When fergusonite lanthanum niobate (C2/c, no. 15) is calculated with r²SCAN, the volume is 14.0 Å³/atom. As measured, it has a volume of 13.85 Å³/atom (diffraction).

We ran vdW-DF2 on cubic double perovskite Ba<sub>2</sub>LuBiO<sub>6</sub> and found that its volume is 16.9 Å³/atom.

We ran r²SCAN on ZrTi<sub>2</sub>N (Cmmm, no. 65) and found that its volume is 15.1 Å³/atom.

We ran r²SCAN on Ca<sub>2</sub>Ti<sub>2</sub>SnO<sub>8</sub> (C2/m, no. 12) and found that its volume is 12.9 Å³/atom.